Calculated properties

r2SCAN predicts that ordered Ba0.5Sr0.5Ge3 (space group P-6m2) has a solar-weighted absorptance of a planar surface of 45 %, a plasmonic quality factor −ε1/ε2 at 800 nm of 0.45, a 800 nm reflectivity of 51 % and a visible light transmittance of a film 10 nm thick of 40 %. LDA gives B1 ScN (uniaxially strained by +2.4% along [110], zero transverse strain) a density of states within about 0.2 eV of the Fermi energy of 0.033 states/eV per atom, a strain-induced change in total energy of 8.428 meV/atom and a σ (uniaxial, tension positive) of 10.14 GPa. r2SCAN+rVV10 gives Ca2MnPCl3 (space group P3m1) a volumetric mass density of 2.63 g/cm3 and an E_coh of 4.33 eV/atom. r2SCAN+rVV10 predicts that α-CoI2 has an energy gain ΔE of the spin-spiral (SS) state vs. the lowest collinear state of 0.4 meV per magnetic atom, a modulation period of the spiral spin structure of 5 angstrom, a canting angle from collinear alignment of the spin spiral's closest spins that rotate relative to each other of 60 ° and a spin rotation per unit length along the spiral propagation direction of 658 ° per nm. PBE gives ZrSb (space group P63/mmc) a volumetric mass density of 6.92 g/cm3, an E_coh of 5.10 eV/atom and an electronic DOS g(EF) of 0.75 per eV per atom. PET-OMAD-S (machine-learned potential) gives Au (space group Fm-3m) (at 6 GPa) an average volume per atom of 16.4 Å3/atom. Experiment gives Au (Fm-3m) at ambient pressure a volume of 16.88 Å³/atom (293 K, diffraction). r2SCAN predicts that Ir3Li (space group Imm2) has an enthalpy of formation of -0.20 eV/atom. revPBE predicts that Nb2WMoO8 (space group Pmmm) has a density of states within about 0.4 eV of the Fermi energy of 0.467 states/eV per atom. PBEsol predicts that ordered LiHg0.5Cd0.5 (space group F-43m) has an average volume per atom of 17.9 Å3/atom. r2SCAN gives ZnMn3Se4 (space group Pmn21) a computed minimum direct band gap of 2.30 eV. r2SCAN predicts that Zn2Mg2KAs3 (space group R-3m) has a volumetric mass density of 3.93 g/cm3 and an E_coh of 2.62 eV/atom. PET-MAD-S 1.6 (machine-learned potential) gives NbTiC (space group P3m1) (remark: doubtful: the cell is unstable against strain in DFT) a c44 of 20.39 GPa, a Poisson's ratio νH in the Hill approximation of 0.380, a polycrystalline longitudinal sound velocity of 5.993 km/s, an aggregate shear-wave velocity VS of 2.635 km/s and a Debye temperature derived from elastic moduli of 370.9 K.